Calculated properties

Crystal; Space group; Functional; Remark; Bulk modulus B [GPa]; lab value
Zn2Hg2Se3Te; Cm, monoclinic; Stillinger-Weber (force field); -; 59; -
titanium(IV) sulfide (TiS2); Pnma, orthorhombic; r2SCAN+rVV10; -; 47; TiS2 (P-3m1): bulk modulus 45.9 GPa (by x-ray diffraction under pressure)
Ag4Ga4Se7S; P1; DFT (PBEsol); -; 60; -
Zr3Mg; Pmm2, orthorhombic; DFT (PBEsol); -; 81; -
CoCuO2; P4_2/mmc, tetragonal; r2SCAN+U; -; 150; -
Sr2CaPdAl3Ge2; Amm2; DFT (r2SCAN); -; 61; -
Li11Ga4C24; P-3m1; r2SCAN+rVV10; -; 108; -
Zn3Au4Hf; P4/mmm, tetragonal; DFT (r2SCAN); -; 136; -
Sc3PdAl2; P4/mmm; DFT (r2SCAN); -; 92; -
Al18In17MnP36; Pm, monoclinic; DFT (PBEsol); -; 76; -
Cs3TiBr6; C2/c; r2SCAN+U+rVV10; -; 11; -
BiCs4PO5; Cm, monoclinic; DFT (PBEsol); -; 19; -
Fe3MnNb2; R-3m, rhombohedral; DFT (r2SCAN); -; 161; -
CoNiIrGa; F-43m; DFT (r2SCAN); -; 212; -
K2GeI6; I4/m, tetragonal; DFT (r2SCAN); doubtful: the cell is unstable against strain in DFT; 13; -
YMgSn; I4/mmm; DFT (r2SCAN); -; 61; -